ZnSe (cF8, F-43m, Z = 4) was studied experimentally, and its unit-cell volume equals 181.3 Å³.
Na7Ga13 (R-3m, hexagonal axes, Z = 18, diffraction) was studied experimentally, and its unit-cell volume equals 7550 Å³.
LaHg (Pm-3m, 2 atoms per cell) was studied experimentally, and its unit-cell volume equals 56.49 Å³.
NiAu2F8 (P21/c, 22 atoms per cell, diffraction) was studied experimentally, and its unit-cell volume equals 305.5 Å³.